DFT results

PtYCa (P-62m, No. 189) by DFT (r2SCAN) → plasma frequency 2.48 eV, √⟨v_F²⟩ 2.42 ×10⁵ m/s, resistivity–mean free path product (ρλ) 20.8 ×10⁻¹⁶ Ω m², minimum plasma frequency 2.04 eV, maximum plasma frequency 3.17 eV, best-axis ρλ 12.7 ×10⁻¹⁶ Ω m²
ZnHgS2 (Pmn21, No. 31) by PET-OMAD-S (machine-learned potential) → bulk modulus B0 66 GPa
HfRuAl3 (Pm-3m) by DFT (r2SCAN) → N(EF) 0.38 per eV per atom
elpasolite-type N2H8NaAlF6 by GW (G0W0 from r2SCAN) → calculated min. direct gap 11.76 eV, quasi-particle pole strength at the valence band top 0.82, Z(CBM) 0.90
Ca4P6O19 (P-1, No. 2), Mg-for-Ca substitution (Mg(Ca)), 2i site, fractional coordinates 0.03, 0.18, 0.15, growth regime where this defect forms most readily by r2SCAN with HSE06 band edges → charge-state 0 formation energy (EF at the VB maximum) 0.49 eV, charge-state -2 formation energy (EF at the VB maximum) 9.90 eV
CaC2-type BaO2, -3% isotropic strain within the (110) plane by DFT (PBEsol) (remark: without LO-TO splitting) → top zone-centre optical mode 944 cm-1 [observed: unstrained BaO2 (I4/mmm): highest zone-centre phonon = 843 cm⁻¹ (powder, Raman)]
NbSi3C4 (R3m, No. 160) by GFN1-xTB (tight binding) → mean atomic volume 12 A^3/atom
InK3O3 (P-1, No. 2) by DFT (r2SCAN) → Vzz at the In nucleus 16.5 ×10²¹ V/m², asymmetry parameter η of the In EFG tensor 0.65, unsigned quadrupole coupling constant (QCC) of In 308 MHz, highest In NQR frequency 49.5 MHz